Mg3Ta6O11 [P-3m1] was studied in r2SCAN meta-GGA, where its mean force-constant self-term for Mg equals 179 N/m, its mean force-constant self-term for Ta equals 454 N/m and its mean force-constant self-term for O equals 210 N/m.
Within HSEsol, monoclinic barium gallium selenide Ba2GaSe4 [P21/c] is found to have a calculated Eg (direct) of 1.91 eV. Experiment gives it a band gap of 1.63 eV (UV/vis/NIR diffuse reflectance).
Within r2SCAN meta-GGA, cubic intermetallic Co25Ni4 [I-43m] is found to have a μ_0M_s of 1.78 T and a DOS spin polarization at EF of -76 %.
Within r2SCAN meta-GGA, orthorhombic gadolinium tungsten oxide Gd2W2O9 [Cmcm] is found to have a largest on-site spin moment (sphere-integrated) of 6.84 μ_B and a ΔE (lowest non-altermagnetic order minus lowest altermagnetic order) of 0.0 meV per magnetic atom.
Within HSE06 hybrid DFT, BaAg2ZnF6 [P21/c] is found to have a calculated energy gap of 3.90 eV.
A cobalt vacancy (VCo) in orthorhombic MgCoBO4 [Pnma] (in the growth environment that most promotes this defect) was studied in r²SCAN with HSE06 band edges, where its formation energy (charge +1, Fermi level at VBM) equals 3.36 eV, its formation energy (charge 0, Fermi level at VBM) equals 4.69 eV, its formation energy (charge -2, Fermi level at VBM) equals 8.68 eV and its formation energy (charge -3, Fermi level at VBM) equals 12.32 eV.
O vacancy in Sr(NO3)2 [Pa-3] was studied in r²SCAN with HSE06 band edges, where its (+/0) donor level above the valence band equals 1.41 eV and its (+/0) donor level below the conduction band equals 4.47 eV.
tetragonal intermetallic Mn2Fe2Ni [I4mm] (+0.5% [001] uniaxial strain) was studied in DFT (PBEsol) (remark: doubtful), where its wavenumber of the lowest-lying optical phonon at the Brillouin zone centre (negative if imaginary) equals 120.9 cm-1.